Simulation summary

## In4CdSb4Se (R3m)
r²SCAN+rVV10 results
isochoric heat capacity C_V at T = 50 K: 116 J/(mol K)
isochoric heat capacity C_V at T = 100 K: 191 J/(mol K)
isochoric heat capacity C_V at T = 200 K: 232 J/(mol K)
isochoric heat capacity C_V at T = 298 K: 241 J/(mol K)
isochoric heat capacity C_V at T = 600 K: 247 J/(mol K)
isochoric heat capacity C_V at T = 1000 K: 249 J/(mol K)

## PtNi2Ge (Cmcm)
r2SCAN results
energy above the convex hull: 74 meV/atom
cohesion energy: 4.93 eV/atom
electronic density of states at the Fermi level N(E_F): 0.59 per eV per atom
γ_band: 5.60 mJ/(mol K²)
density: 12.42 g cm⁻³
E_form (SOC): -0.200 eV/atom

## ordered Ga0.25Al0.75N (P-43m)
r2SCAN results
lattice vibrational entropy at 50 K: 0.4 J/(mol K)
lattice vibrational entropy at 100 K: 3.2 J/(mol K)
lattice vibrational entropy at 200 K: 12.4 J/(mol K)
lattice vibrational entropy at 298 K: 22.6 J/(mol K)
lattice vibrational entropy at 600 K: 49.4 J/(mol K)
lattice vibrational entropy at 1000 K: 72.8 J/(mol K)

## In2Co2LaB (P4/mmm)
PBEsol+DMFT results
electronic specific heat coefficient: 34.038 mJ/(mol K²)

## MgSiS3 (P2_1/m)
r²SCAN+rVV10 results
lattice vibrational entropy at 50 K: 9.5 J/(mol K)
lattice vibrational entropy at 100 K: 34.0 J/(mol K)
lattice vibrational entropy at 200 K: 83.5 J/(mol K)
lattice vibrational entropy at 298 K: 122.5 J/(mol K)
lattice vibrational entropy at 600 K: 202.0 J/(mol K)
lattice vibrational entropy at 1000 K: 264.0 J/(mol K)

## AlTi2 (Immm)
PBEsol+DMFT results
electronic specific heat coefficient: 5.256 mJ/(mol K²)

## SnZr8 (I4/mmm)
r2SCAN results
energy above the convex hull: 33 meV/atom
cohesion energy: 5.57 eV/atom
electronic density of states at the Fermi level N(E_F): 0.99 per eV per atom
γ_band: 21.06 mJ/(mol K²)
density: 6.83 g cm⁻³
E_form (SOC): -0.155 eV/atom

## Mo4UNa4O16 (I4_1/a)
r²SCAN+U results
isochoric heat capacity C_V at T = 50 K: 102 J/(mol K)
isochoric heat capacity C_V at T = 100 K: 248 J/(mol K)
isochoric heat capacity C_V at T = 200 K: 403 J/(mol K)
isochoric heat capacity C_V at T = 298 K: 480 J/(mol K)
isochoric heat capacity C_V at T = 600 K: 572 J/(mol K)
isochoric heat capacity C_V at T = 1000 K: 602 J/(mol K)

## B-ditantalum pentoxide (Ta2O5) (C2/c)
r2SCAN results
lattice vibrational entropy at 50 K: 9.1 J/(mol K)
lattice vibrational entropy at 100 K: 32.2 J/(mol K)
lattice vibrational entropy at 200 K: 85.4 J/(mol K)
lattice vibrational entropy at 298 K: 131.6 J/(mol K)
lattice vibrational entropy at 600 K: 234.5 J/(mol K)
lattice vibrational entropy at 1000 K: 318.5 J/(mol K)
experiment: Ta2O5 (β): standard entropy 143.1 J/(mol K) (298 K)

## Zn2Co3Hf2 (C2/m)
r2SCAN results
energy above the convex hull: 28 meV/atom
cohesion energy: 4.51 eV/atom
electronic density of states at the Fermi level N(E_F): 0.24 per eV per atom
γ_band: 3.92 mJ/(mol K²)
density: 10.93 g cm⁻³
E_form (SOC): -0.248 eV/atom

## FeRh3Ga4 (P4/mmm)
r2SCAN results
energy above the convex hull: 55 meV/atom
cohesion energy: 4.58 eV/atom
electronic density of states at the Fermi level N(E_F): 0.31 per eV per atom
γ_band: 5.76 mJ/(mol K²)
density: 10 g cm⁻³

## alpha-silver gallate (AgGaO2)
r2SCAN results
mean atomic volume V_at (T = 300 K): 12.10 Å3/atom
ρ(300 K): 7.19 g cm⁻³
B_static: 157 GPa
modulus of hydrostatic compression at a temperature of 0 K: 152 GPa
modulus of hydrostatic compression at a temperature of 300 K: 150 GPa
isobaric heat capacity at room temperature: 80.4 J/(mol K)
experiment: bulk modulus 172 GPa (delafossite, powder, high-pressure X-ray diffraction); AgGaO2 (Pna21): volume 13.59 Å³/atom (293 K, diffraction)

## Zr2NpK3S6 (C2/m)
r2SCAN results
energy above the convex hull: 26 meV/atom
cohesion energy: 4.81 eV/atom
electronic density of states at the Fermi level N(E_F): 0.19 per eV per atom
γ_band: 5.5 mJ/(mol K²)
density: 4.19 g cm⁻³
E_form (SOC): -1.796 eV/atom

## chlorothionite K2CuSO4Cl2
r2SCAN results
isochoric heat capacity C_V at T = 50 K: 67 J/(mol K)
isochoric heat capacity C_V at T = 100 K: 124 J/(mol K)
isochoric heat capacity C_V at T = 200 K: 172 J/(mol K)
isochoric heat capacity C_V at T = 298 K: 196 J/(mol K)
isochoric heat capacity C_V at T = 600 K: 228 J/(mol K)
isochoric heat capacity C_V at T = 1000 K: 241 J/(mol K)

## RbDy(SO4)2 (rubidium dysprosium double sulfate) (Pnna)
r2SCAN results
isochoric heat capacity C_V at T = 50 K: 47 J/(mol K)
isochoric heat capacity C_V at T = 100 K: 101 J/(mol K)
isochoric heat capacity C_V at T = 200 K: 161 J/(mol K)
isochoric heat capacity C_V at T = 298 K: 198 J/(mol K)
isochoric heat capacity C_V at T = 600 K: 258 J/(mol K)
isochoric heat capacity C_V at T = 1000 K: 282 J/(mol K)

## Li2RbBO3 (Pnma)
r²SCAN+rVV10, harmonic results
phonon ω_max (r2SCAN+vdW): 1385 1/cm
S_vib(298 K, r2SCAN+vdW): 130.9 J/(mol K)
r2SCAN+vdW most imaginary phonon frequency (negative, or 0 if there are no imaginary modes): 0 1/cm

## Ga2ZnBa2 (Immm)
r2SCAN results
energy above the convex hull: 34 meV/atom
cohesion energy: 2.66 eV/atom
electronic density of states at the Fermi level N(E_F): 0.57 per eV per atom
γ_band: 6.70 mJ/(mol K²)
density: 5.20 g cm⁻³

## Cu2InSe2S (Cc)
r2SCAN results
energy above the convex hull: 4 meV/atom
cohesion energy: 3.51 eV/atom
electronic density of states at the Fermi level N(E_F): 0.48 per eV per atom
γ_band: 6.84 mJ/(mol K²)
density: 5.47 g cm⁻³

## CoSn3
r2SCAN results
relative formation volume ΔV_f/V_elements: -11.57 %
enthalpy of formation: -1.16 kJ/mol
energy above competing phases: 1.16 kJ/mol
Young's modulus E: 123.700 GPa
K: 77.6 GPa
shear modulus: 50.1 GPa

## Sr3Rh2Au2Ge4 (Immm)
r2SCAN results
energy above the convex hull: 5 meV/atom
cohesion energy: 4.30 eV/atom
electronic density of states at the Fermi level N(E_F): 0.36 per eV per atom
γ_band: 9.3 mJ/(mol K²)
density: 7.95 g cm⁻³
E_form (SOC): -0.799 eV/atom

## Hf4Zr2FeAs2 (Amm2)
PBEsol+DMFT results
electronic specific heat coefficient: 22.500 mJ/(mol K²)

## Sn2AgSbTe4 (P2/m)
r²SCAN+rVV10 results
energy above the convex hull: 31 meV/atom
cohesion energy: 3.04 eV/atom
electronic density of states at the Fermi level N(E_F): 0.17 per eV per atom
γ_band: 3.28 mJ/(mol K²)
density: 6.88 g cm⁻³
E_form (SOC): -0.162 eV/atom

## CrLi2O3 (Fddd)
harmonic phonons (r²SCAN+U, with PBEsol+U's Born charges) results
vibrational entropy at 298 K (r2SCAN+U): 85.2 J/(mol K)
r2SCAN+U harmonic constant-volume heat capacity at 298 K: 108.6 J/(mol K)
lowest phonon frequency at cell-doubling wave vectors (r2SCAN+U, negative if imaginary): 70 1/cm
ω_upper/ω_lower of the lowest-lying phonon gap (r2SCAN+U, 1 if none): 1
ω_max(Γ) (r2SCAN+U, no LO-TO splitting): 728 1/cm
r2SCAN+U most negative phonon frequency (0 if no imaginary modes): 0 1/cm

## AlTiSr2O6 (Fm-3m)
r2SCAN results
lowest optical-branch frequency at the BZ center (negative for an imaginary mode): 154.1 1/cm
directionally averaged linear coefficient of thermal expansion (CTE) at room temperature: 9.046 10⁻⁶/K
heat-capacity-weighted average of the mode Grüneisen parameters at room temperature: 1.667
constant-pressure heat capacity (Cp) at room temperature: 202.8 J/(mol K)
entropy S at T = 298.15 K: 194.8 J/(mol K)